AuAsS4 in C2/c
functional: HSE
volume per atom: 25.0 Å³ per atom

ScV3O4Br4 in Fmm2
functional: rVV10
volume per atom: 18.7 Å³ per atom

CsKHfO3 in Pnma
functional: r²SCAN
volume per atom: 19.5 Å³ per atom

distorted antiperovskite Ca3AsN
functional: r²SCAN+rVV10
volume per atom: 21.1 Å³ per atom
experiment: volume 21.45 Å³/atom (diffraction)

CoIr2 in P63/mmc
functional: r²SCAN
volume per atom: 13.3 Å³ per atom

KNa2ZnH5 in Immm, -0.5% equibiaxial strain in (001)
functional: PET-MAD-S 1.6 (machine-learned potential)
volume per atom: 12.6 Å³ per atom

AgGeSeS2 in C2/m
functional: r²SCAN+rVV10
volume per atom: 23.1 Å³ per atom

La2ZrIrAs2O2 in P-4m2
functional: r²SCAN
volume per atom: 19.5 Å³ per atom

Sc3AuSi3 in C2/m
functional: r²SCAN
volume per atom: 17.9 Å³ per atom

CoGaGe in P4/nmm
functional: LDA
remark: doubtful
volume per atom: 13.6 Å³ per atom

V4AuGaN2 in P-6m2
functional: r²SCAN
volume per atom: 12.1 Å³ per atom

YCuPb5 in P4/mmm
functional: r²SCAN
volume per atom: 27.5 Å³ per atom

Ta3TeI3Br4 in P3m1
functional: r²SCAN+rVV10
volume per atom: 29.4 Å³ per atom

YCoGa in P-62m
functional: r²SCAN
volume per atom: 17.8 Å³ per atom

Ti2MoAl in Ama2
functional: HSE
volume per atom: 16.0 Å³ per atom

TaVB4 in P6/mmm, periodic 1/1 multilayer
functional: r²SCAN
volume per atom: 8.5 Å³ per atom

Na2CaGe6O14 in C2
functional: r²SCAN
volume per atom: 12.2 Å³ per atom

YFeC2 in Amm2
functional: r²SCAN
volume per atom: 12.4 Å³ per atom

LiNbSe3 in R-3
functional: r²SCAN
volume per atom: 22.7 Å³ per atom

Zn3Sn3P4 in P-421m
functional: r²SCAN+rVV10
volume per atom: 23.1 Å³ per atom

LaFeCoP2 in I-4m2
functional: GGA-PBEsol
volume per atom: 15.3 Å³ per atom

CuInF4 in P-43m, P = 4 GPa
functional: r²SCAN
volume per atom: 15.7 Å³ per atom

Rb4AuI3 in Cmmm, P = 2 GPa
functional: CHGNet 0.3.0 (machine-learned potential)
remark: doubtful: it relaxed to a cell whose proportions differ from the given one's by over 8%
volume per atom: 44.4 Å³ per atom

NbV2Al4 in I4/mmm
functional: r²SCAN
volume per atom: 15.3 Å³ per atom